We ran r²SCAN+rVV10 on C6H4ClOTl (I-4, #82) and found that its bulk modulus B0 is 13 GPa.

When VOs (Pm-3m) is calculated with AM05, the electronic density of states near the Fermi level (within about 0.2 eV) is 1.318 states/eV per atom and the mean carrier speed at the Fermi energy is 3.802 10⁵ m/s.

When Na2Ni(SeO4)2·2H2O (01-1) (P-1, #2) (Na termination above H, from the bulk band edges) is calculated with HSE06 hybrid DFT, the conduction band minimum below the vacuum level is 1.91 eV.

We ran SevenNet-0 (machine-learned potential) on ZrWGe2Si2 (C2/m) (at 2.5 GPa) and found that its V/N is 15.7 Å³/atom.

When LaSb2O4Br (P4/mmm) is calculated with GGA-PBEsol, the εs is 89.6.

We ran r²SCANh on HfTaN3 (Pnma, #62) and found that its net magnetic moment μ is 0.00 μB per atom.

When SrCu2Se2 (I4/mmm) is calculated with r2SCAN meta-GGA, the Bader partial charge averaged over Sr sites is 1.50 e, the Bader partial charge averaged over Cu sites is 0.36 e and the Bader partial charge averaged over Se sites is -1.10 e.

We ran r2SCAN meta-GGA on BaVS3 (Cc, #9) and found that its ratio of bulk modulus to shear modulus is 1.86, its longitudinal wave speed cL is 3.95 km s⁻¹, its transverse sound velocity is 2.21 km s⁻¹, its mean sound speed is 2.46 km s⁻¹, its characteristic Debye temperature Θ is 255 K and its κph,min is 0.56 W m-1 K-1.

When a cubic Si(100)/tetragonal ZnSiAs2(100) junction, lattice match 2 is calculated with r²SCAN+rVV10 (remark: this method missed its lab check), the VBM of Si relative to ZnSiAs2 is -0.28 eV and the CBM of Si relative to ZnSiAs2 is -0.86 eV.

We ran PBE0 on La_{Hf} in polar orthorhombic HfO2 (Pca21, #29) and found that its charge-state transition level (0/-) referenced to the VBM is 1.13 eV.

When N_{O} in CaSc2O4 (Fd-3m, #227) (under the most favorable growth conditions for the defect) is calculated with r²SCAN with HSE06 band edges (remark: further charges may be stable), the defect formation energy at the valence band maximum (q = +2) is -0.23 eV, the defect formation energy at the valence band maximum (q = +1) is 1.18 eV, the defect formation energy at the valence band maximum (q = 0) is 2.51 eV and the defect formation energy at the valence band maximum (q = -1) is 4.70 eV.

When La2NiIr2 (Immm) is calculated with r2SCAN meta-GGA, the L* is 79, the CIELAB red-green coordinate a* is 1, the b* coordinate in CIELAB colour space is 2 and the colour coordinate C* (CIELAB) is 3.

When Tm on K's site in K2TiO3 (Cmcm) is calculated with r²SCAN with HSE06 band edges (remark: further charges may be stable; 4f levels left out), the charge-state transition level (2+/+) referenced to the VBM is 4.36 eV, the charge-state transition level (2+/+) under the CBM is 0.83 eV and the charge-state transition level (+/0) referenced to the VBM is 4.77 eV.

We ran r2SCAN meta-GGA on Ba3Sc2WO9 (P-3m1, #164) (at a temperature of 300 K) and found that its a-axis lattice thermal conductivity is 5.1 W m-1 K-1, its lattice thermal conductivity along the b axis is 5.1 W m-1 K-1 and its phonon thermal conductivity parallel to c is 5.3 W m-1 K-1.

We ran r2SCAN meta-GGA on neutral Vac_{Ga} (site 1 of 5) in Ca2Ga7Ge (P-4m2, #115) (simulation box of 30 atoms) and found that its electronic density of states near the Fermi level (within about 0.4 eV) is 0.266 states/eV per atom.

We ran r²SCAN on a learned potential's paths on Ag migration by the interstitial mechanism in AgCuS (Pnma) (charge: 1, path: the easiest) and found that its activation energy for migration is 0.05 eV.

In the lab, SiC (6H, P63mc) shows a thermal conductivity of 4.9 W/(cm K), or 490 W/(m K) (single crystal, in the basal plane, 300 K, n-type, N impurity 1e17 per cm3, longitudinal heat flow) and a thermal conductivity of 273 W/(m K) (single crystal, along c, 300 K, semi-insulating). In the lab, SiC (α, P63mc) shows a thermal conductivity of 500 W/(m K) (298 K). When 8H-SiC (P63mc, #186) is calculated with r2SCAN meta-GGA, the softest optical mode frequency at q = 0 (negative if unstable) is 115.2 cm-1, the average κL at 300 K is 351.4 W m-1 K-1, the basal-plane (⊥ c) lattice thermal conductivity at T = 300 K is 393.1 W m-1 K-1, the lattice thermal conductivity κL along c at 300 K is 267.9 W m-1 K-1 and the κl,avg (300 K, no isotope scattering) is 397.4 W m-1 K-1.

We ran PBE0 on the Zn_{Ga}-Vac_{Ga} associate in InGaZnO4 (P2/m, #10) (alloy in an ordered configuration) (remark: the host may rearrange around Zn_Ga–v_Ga(0); the host may rearrange around Zn_Ga–v_Ga(-1)) and found that its charge-state transition level (0/-) referenced to the VBM is 1.96 eV.

When positive charge carriers (holes) in YF3 (Cmcm, #63) is calculated with r²SCAN + spin-orbit coupling, the Seebeck coefficient at 300 K and a carrier concentration of 1e+18 cm⁻³ is 769 uV/K, the Seebeck coefficient at 300 K and a carrier concentration of 1e+19 cm⁻³ is 571 uV/K, the Seebeck coefficient at 300 K and a carrier concentration of 1e+20 cm⁻³ is 376 uV/K and the Seebeck coefficient at 300 K and a carrier concentration of 1e+21 cm⁻³ is 200 uV/K.

We ran HSE06 hybrid DFT on Ba24NiSn7O40 (I-4, #82) and found that its computed bandgap energy is 0.00 eV.

As measured, undoped AgAlO2 (Pna21) has a band gap of 2.83 eV. We ran DFT-LDA on Ge substituting for Al in AgAlO2 (Pna21) (1 in 8) and found that its computed widest gap in the density of states around EF is 0.587 eV and its computed HOMO-LUMO gap is 0.000 eV.

We ran r2SCAN meta-GGA on LaYTi2S6 (P21/m, #11) (spin-unpolarized) and found that its computed bandgap energy is 0.00 eV.

When BiInTa2O8 (P2/c, #13) is calculated with r²SCAN+rVV10, the modulus of elasticity in shear is 69 GPa and the Young's modulus is 183 GPa.

When RhCu5Zn6 (Cmmm, #65) is calculated with r2SCAN meta-GGA, the imaginary dielectric function ε2 (interband only) at 3 eV is 10 and the imaginary dielectric function ε2 (interband only) at 5 eV is 7.4.

When the (001) surface of Ti9Sn4O26 (C2/m) is calculated with r2SCAN meta-GGA, the E_surf is 0.73 J m-2.

When Y2Ni4CuSb3 (P-4m2, #115) is calculated with r2SCAN meta-GGA, the principal EFG component Vzz at the Y site is -1.46 ×10²¹ V/m², the Y-site field-gradient asymmetry parameter is 0.33, the principal EFG component Vzz at the Cu site is 0.79 ×10²¹ V/m², the Cu-site field-gradient asymmetry parameter is 0.00, the magnitude of the Cu quadrupole coupling constant is 4.23 MHz and the frequency of the uppermost Cu NQR line is 2.11 MHz.

We ran optB88-vdW on Co2NiMoO6 (R3, #146) and found that its highest spin moment of any atom is 2.038 μB.

When Al6As5Sb (P3m1, #156) ((0001) plane strained biaxially by +3%) is calculated with vdW-DF3-opt2, the computed bandgap energy is 0.60 eV.

When Pb6WO6(BO3)2 (Cmcm, #63) is calculated with G0W0 with spin-orbit coupling, the computed bandgap energy is 3.70 eV.

When MgCdIn4S8 (R3m) is calculated with r²SCAN shifted to the HSE06 gap, the refractive index at 589 nm (E ⊥ c) is 2.70 and the refractive index for 589 nm light polarised parallel to the c-axis is 2.68.

We ran r²SCAN+SOC on Mg3Ir2PdIn3 (P-62m, #189) and found that its V/N is 17.7 Å³/atom.

When Rb5NdO4 (Pmmn, #59) is calculated with r²SCAN+rVV10, the energy separation ΔE to the next valence band is 0.03 eV.